Simulation summary

Q: What does r2SCAN+rVV10 give for rock-salt europium(II) sulfide?
A: The Fermi-level DOS projected onto Eu 5d orbitals (per eV per Eu atom) is 0.085, the Fermi-level DOS projected onto Eu 4f orbitals (per eV per Eu atom) is 0.63 and the Fermi-level DOS projected onto S 3p orbitals (per eV per S atom) is 0.043.

Q: What does r²SCAN give for samarium magnesium aluminum sulfide (Sm₃MgAlS₇) in P6₃ (remark: 4f levels left out)?
A: The energy above the convex hull is 2 meV per atom and the density is 4.63 g/cm³.

Q: What does r2SCAN+rVV10 give for Ca₂GaSbSe₅ in Cmc2₁?
A: The energy above the convex hull is 43 meV per atom, the atomization energy per atom is 3.91 eV atom⁻¹, the density is 4.94 g/cm³ and the formation energy with SOC is -1.268 eV atom⁻¹.

Q: What does GGA-PBEsol give for intermetallic Hf₂CrNi in P4/mmm (with the lattice vectors of Hf₂CrPt) (remark: doubtful)?
A: The net magnetization is 0.2 Bohr magnetons per atom.

Task: estimate the HSEsol result for A-type cerium sesquioxide (remark: in its own antiferromagnetic order).
Answer: net magnetization 0.0 Bohr magnetons per atom

Q: What does r2SCAN+rVV10 give for Sn₆SbTe₃Se₂ in C2/m?
A: The electric field gradient Vzz at Sb is -4.27 ×10²¹ V/m², the Sb quadrupolar asymmetry parameter ηQ is 0.72, the Sb quadrupolar coupling magnitude is 56.1 MHz, the highest Sb NQR frequency is 15.5 MHz, the electric field gradient Vzz at Se is -1.67 ×10²¹ V/m² and the Se quadrupolar asymmetry parameter ηQ is 0.52.

Task: estimate the r2SCAN+SOC result for p-type conduction in monazite-type yttrium orthophosphate (remark: The holes are so heavy that they may hop rather than move in bands, which the calculation assumes).
Answer: (S²σ/τ)_max at T = 300 K 10 ×10¹⁰ W/(m K² s), (S²σ/τ)_max at T = 600 K 14 ×10¹⁰ W/(m K² s) and (S²σ/τ)_max at T = 900 K 14 ×10¹⁰ W/(m K² s)

Q: What does r²SCAN give for lanthanum praseodymium nitride (LaPr₂N₃) in Immm?
A: The conduction-band effective mass is 0.15 m_e.

Task: estimate the r²SCAN result for Ba3Mg4Zn2Sb6 in P31m (-1.6% uniaxial strain along [11-20]).
Answer: hole eff. mass (directional harmonic avg.) 0.216 m_e, total energy per atom referenced to zero strain 1.693 meV per atom and uniaxial stress (+ tensile, − compressive) -1.058 GPa

Task: estimate the r2SCAN+rVV10 result for C7H6MnN4O2 in P21/c.
Answer: Néel temperature TN 69 K, MFA critical temperature Tc 170 K, θCW -170 K, magnon bandwidth 18 meV and maximum magnon velocity 9.0 km s⁻¹

Task: estimate the r2SCAN+rVV10 result for cesium silver niobium selenide (Cs₂AgNbSe₄) in Fddd.
Answer: shear modulus 6.6 GPa, tensile modulus 17.7 GPa, Poisson's ratio σ 0.33, density 4.71 g/cm³, B 16.7 GPa and A^U 4.3

Task: estimate the r2SCAN, from the Fermi surface result for platinum gallium oxide (PtGaO₂) in P6₃/mmc.
Answer: direction-averaged plasma frequency 4.55 eV

Q: What does PET-OMat-S+D3(BJ) (machine-learned potential) give for HfSnSSe₃ in Cm?
A: The lowest ω_opt(Γ) (< 0 if imaginary) is 21.41 1/cm.

Q: What does r²SCAN give for Lu2Si2O7 in C2/m?
A: The average linear TEC at T = 1300 K is 3.8 10⁻⁶/K.

Task: estimate the r2SCAN shifted to the HSE06 gap result for potassium gallium oxide (K₂Ga₄O₇) in P3̄1m.
Answer: ordinary refractive index at 589 nm 1.84 and refractive index along the c axis at 589 nm 1.81

Task: estimate the r2SCAN with HSE06 band edges result for N on O's site in alpha-TeO2 in P41212 (in the growth that favours it most).
Answer: E_form at the VBM (q = +3) 0.01 eV, E_form at the VBM (q = +2) 1.05 eV, E_form at the VBM (q = 0) 3.84 eV and E_form at the VBM (q = -1) 5.09 eV

Task: estimate the r²SCAN result for intermetallic Fe₇Al₁₂ in P1̄.
Answer: first-neighbor distance r(Fe–Al) 2.44 Å

Task: estimate the r²SCAN result for intermetallic CoNiRhIr in R3m.
Answer: density of states at the Fermi level 0.86 per eV per atom

Q: What does vdW-DF-cx give for CuMnO2 in C2/m?
A: The spin moment at the Mn site is 3.08 μB.
In experiments on CuMnO2 (C2/m), the ordered moment is 3.03 μB (for Mn, roughly, at 4 K, by neutron diffraction, on a powder).

Q: What does r2SCAN+rVV10 give for yttrium gallium telluride (YGaTe₂) in P2₁/m?
A: The average volume per atom is 27 Å³/atom.

Q: What does r²SCAN give for SrAuAl4 in Cmcm?
A: The Bader volume averaged over Sr sites is 18.0 Å^3, the Bader volume averaged over Au sites is 36.0 Å^3 and the Bader volume averaged over Al sites is 16.9 Å^3.

Q: What does r2SCAN+SOC give for p-type conduction in Tl₂TeBr₆ in P4/mnc?
A: The 900 K Seebeck coefficient when doped to 1e+18 carriers per cubic centimeter is 779 uV/K, the 900 K Seebeck coefficient when doped to 1e+19 carriers per cubic centimeter is 581 uV/K, the 900 K Seebeck coefficient when doped to 1e+20 carriers per cubic centimeter is 382 uV/K and the 900 K Seebeck coefficient when doped to 1e+21 carriers per cubic centimeter is 176 uV/K.

Q: What does r2SCAN+SOC give for conduction-band electrons in magnesium tantalum nitride (Mg₂TaN₃) in Cmc2₁?
A: The (S²σ/τ)_max at T = 300 K is 8.5 ×10¹⁰ W/(m K² s), the (S²σ/τ)_max at T = 600 K is 24 ×10¹⁰ W/(m K² s) and the (S²σ/τ)_max at T = 900 K is 36 ×10¹⁰ W/(m K² s).

Q: What does r2SCAN+rVV10 give for MnSbO2At in P21/m?
A: The exfoliation energy without layer relaxation is 29.5 meV/Å^2, the bulk layer spacing d is 7.35 Å and the shortest interatomic distance between layers is 3.64 Å.